| Formula | Symmetry | Theory | Remark | Energy of formation [eV/atom] | measured |
|---|---|---|---|---|---|
| BiTi4S8 | C2 | r²SCAN | - | -1.33 | - |
| SnVS2Se2 | P-3m1 | r2SCAN+rVV10 | - | -0.69 | - |
| Fe5Sn | Cmmm | r²SCAN | - | 0.05 | - |
| Sr3NbFe2S9 | P-3m1 | HSE | doubtful: it includes the strain energy of another functional's geometry | -1.12 | - |
| Sn2Bi2TeS4 | Cm | SevenNet-l3i5 (machine-learned potential) | - | -0.33 | - |
| Sr2LaNbO6 | I4/m | GGA-PBEsol | - | -3.05 | - |
| MgSiCO5 | Pmmn | r2SCAN+rVV10 | - | -2.36 | - |
| GeIr2O5 | Pmc21 | r²SCAN | - | -0.93 | - |
| Gd2Hf2O7 | C2/m | r²SCAN | - | -3.68 | - |
| Y3Mg3PdGa2 | P-62m | r²SCAN | - | -0.63 | - |
| Ag4In3SbO4S4 | I4mm | TM | doubtful: it includes the strain energy of another functional's geometry | -0.68 | - |
| Ti5C3P2 | R-3m | HSE | - | -1.14 | - |
| Tl2BaTcI8 | P-1 | r2SCAN+rVV10 | - | -0.81 | - |
| BaMgCu2 | R-3m | r2SCAN+SOC | - | -0.03 | - |
| NbWSSe3 | P3m1 | rVV10 | - | -0.70 | - |
| Ca2Ag6Ga | R-3m | r²SCAN | - | -0.22 | - |
| Zr5Ru | C2/m | PET-OMat-S (machine-learned potential) | - | -0.19 | - |
| CsAgBiCl6 | C2 | r2SCAN+rVV10 | - | -1.25 | - |
| Sr2MnSn2O8 | C2/m | r2SCAN+U | - | -2.40 | - |
| BeThO3 | Pm-3m | r2SCANh | - | -3.34 | - |
| MgPd3Sn3 | R-3 | r²SCAN | - | -0.49 | - |
| Sc2Au | I4/mmm | TPSS | - | -0.48 | - |
| LaAlOSe2 | C2/m | MACE-MPA-0 (machine-learned potential) | - | -2.08 | - |
| Cd2Sn2SiO8 | C2/m | BEEF-vdW | doubtful: it includes the strain energy of another functional's geometry | -1.54 | - |
| Sn4SbAs2 | P1 | r²SCAN | doubtful: it includes the strain energy of another functional's geometry | 0.02 | - |
| InGa2BSb4 | P-4m2 | GGA-PBEsol | - | 0.15 | - |
| Mg3ZnSe4 | R-3m | LDA | - | -1.00 | - |
| green phase BaSm2CuO5 | - | HSE06+D3 | - | -2.86 | - |
| GdNi4RhH7 | F-43m | r²SCAN | - | -0.30 | - |
| MgTi2O5 | C2/c | r2SCAN+U | - | -3.25 | MgTi2O5 (Cmcm): formation enthalpy = -3.251 eV/atom (298 K, NIST-JANAF thermochemical tables) |
| Ba4SSe3 | P4/mmm | GGA-PBEsol | - | -2.09 | - |
| BaGeOF4 | Pbcm | r²SCAN | - | -3.23 | - |